Computed values

With vdW-DF3-opt2, we obtain for wurtzite-derived Zn₂PN₃ a calculated band gap Eg of 2.7 eV. Measurements on it find an optical gap of 3.7 eV (at an unstated temperature, by diffuse reflectance spectroscopy, on a powder).
Calculations on YPSe2S2 (P-1) with r2SCAN+rVV10 yield a layer thickness between outermost atomic planes of 5.47 Å, a layer-to-layer distance in the crystal of 7.11 Å and a min. interlayer contact length of 3.67 Å.
Calculations on Fe₂CoGe (F4̄3m, #216) (+2% [001] uniaxial strain, lateral dimensions fixed) with PBEsol yield a net magnetization of 1.3 μB per atom. As measured, unstrained Fe2CoGe (F-43m) has a saturation moment per atom of 1.25 μB (polycrystal, 5 K, SQUID magnetometry at 5 T).
Calculations on MgIn₂N₂ (R3̄m, #166) with a hybrid's calculation of manganese's light (HSE06 ΔSCF on r2SCAN+U's structure, scaled to measurement) yield a luminescence energy of divalent manganese of 1.913 eV.
With r2SCAN with HSE06 band edges, we obtain for α-Ga₂O₃(0001) with a TiNi₂Ga overlayer (remark: this method failed its lab check) a φBn of 0.61 eV and a φBp of 4.02 eV.
With RPA@r2SCAN, we obtain for NbIr₂Al₃ (P4/mmm, #123) a formation energy per atom of -0.8 eV per atom.
With r2SCAN, we obtain for Li₂ZnSnO₄ (Pc, #7) a mh* along a of 2.9 m0, an effective mass of holes along c* of 3.3 m0 and a hole mass along the b-axis of 3.7 m0.
With r2SCAN, we obtain for tetragonal perovskite SrNbO₃ (I4/mcm, #140) a Nb–O nearest-neighbor distance of 2.02 Å and a Sr–O nearest-neighbor distance of 2.69 Å.
With r2SCAN+rVV10, we obtain for amorphous Sn68In16Zn16 oxide (remark: a learned potential made the glass) an ε∞ of 4.31 and an εs of 14.7.
Calculations on Y₆IrSi₂ (P6̄2m, #189) with r2SCAN yield a main component Vzz of the EFG tensor at Si of 0.81 ×10²¹ V/m² and a Si-site field-gradient asymmetry parameter of 0.00.
With SevenNet-l3i5 (machine-learned potential), we obtain for Mn₅Ni (P6̄2m, #189) a K0 of 352 GPa.
With r2SCAN, we obtain for the (101) surface plane of keatite (silica) (SiO termination above O) a filled surface-state level above Ev of 2.87 eV, a lowest empty surface level below the bottom of the conduction band of 1.35 eV and a half the trace of the surface stress tensor (tensile positive) of -0.1 N/m.